Calculated properties

Crystal; Symmetry; measured; Functional; Remark; B/G ratio; Longitudinal sound velocity vL [km/s]; Shear wave velocity [km/s]; Debye-averaged speed of sound [km/s]; Debye temperature [K]; Amorphous limit of the lattice thermal conductivity [W/(m·K)]
TmCoSi; #62; -; DFT (r2SCAN); metallic, and in good metals electrons carry most of the heat; 1.61; 4.84; 2.82; 3.13; 370; 0.92
ScNiB3; Cmcm; -; DFT (r2SCAN); metallic, and in good metals electrons carry most of the heat; 1.24; 9.50; 5.92; 6.52; 928; 2.7
Ba3Bi2ScO9; #164; -; DFT (r2SCAN); metallic, and in good metals electrons carry most of the heat; 1.64; 5.69; 3.30; 3.66; 438; 1.1
Ca5Ni17Ge8; #38; -; DFT (r2SCAN); metallic, and in good metals electrons carry most of the heat; 2.28; 5.36; 2.82; 3.16; 382; 1.0
YRh2Zn; #123; -; DFT (r2SCAN); metallic, and in good metals electrons carry most of the heat; 2.55; 4.85; 2.46; 2.76; 324; 0.85
cupric oxide; #87; CuO (C2/c): Debye temperature = 390 K (calorimetric, low-temperature heat capacity); DFT (r2SCAN); -; 2.20; 5.22; 2.78; 3.10; 412; 1.2
Ba4InGe3; #25; -; DFT (r2SCAN); metallic, and in good metals electrons carry most of the heat; 1.60; 3.27; 1.91; 2.12; 192; 0.37
Na3CoO3; #2; -; r²SCAN+U; -; 1.97; 5.55; 3.05; 3.40; 425; 1.1
La2Mg4NiRh; #38; -; DFT (r2SCAN); metallic, and in good metals electrons carry most of the heat; 2.87; 4.04; 1.97; 2.21; 233; 0.55
CaRh3Ge2; P6/mmm; -; DFT (r2SCAN); metallic, and in good metals electrons carry most of the heat; 1.87; 5.70; 3.18; 3.54; 410; 1.0
CrV3S8; #187; -; r²SCAN+rVV10; metallic, and in good metals electrons carry most of the heat; 1.64; 4.91; 2.84; 3.16; 364; 0.88
MgPd4PtAs; #123; -; DFT (r2SCAN); metallic, and in good metals electrons carry most of the heat; 2.57; 4.74; 2.40; 2.69; 320; 0.85
C10H2Ag4O8; #14; -; r²SCAN+rVV10; -; 2.84; 3.87; 1.89; 2.13; 282; 0.84
Y3Rh9Sn3B2; P-62m; -; DFT (r2SCAN); metallic, and in good metals electrons carry most of the heat; 2.31; 5.38; 2.82; 3.15; 374; 0.97
CsSbSe2; #14; -; r²SCAN+rVV10; -; 2.12; 2.52; 1.36; 1.51; 137; 0.27
GaPSe2S2; #5; -; r²SCAN+rVV10; -; 1.53; 3.75; 2.22; 2.45; 253; 0.55
microcline KAlSi3O8; -; longitudinal speed of sound = 5.7 km/s (microcline), transverse speed of sound = 3260 m/s (microcline, isotropic average, natural mineral), Debye temperature = 551 K (microcline, from elastic constants); DFT (r2SCAN); -; 2.09; 6.44; 3.48; 3.88; 480; 1.3
SrAl7; #225; -; DFT (r2SCAN); metallic, and in good metals electrons carry most of the heat; 1.44; 6.30; 3.78; 4.18; 466; 1.1
praseodymium formate; #160; -; DFT (r2SCAN); -; 2.55; 6.01; 3.05; 3.42; 467; 1.4
Ag9Ge2O8I; #12; -; DFT (r2SCAN); -; 6.77; 3.58; 1.26; 1.43; 167; 0.52
Sc2TiPt3; #71; -; DFT (r2SCAN); metallic, and in good metals electrons carry most of the heat; 2.93; 4.46; 2.16; 2.43; 278; 0.72
Cu2ZrSeS2; #12; -; DFT (r2SCAN); -; 2.34; 4.03; 2.10; 2.35; 257; 0.62
C12H12O6P2Pb; C2/c; -; r²SCAN+rVV10; -; 2.13; 3.54; 1.90; 2.12; 289; 0.85
Hf6MnSn2; #189; -; DFT (r2SCAN); metallic, and in good metals electrons carry most of the heat; 2.28; 3.84; 2.02; 2.26; 244; 0.57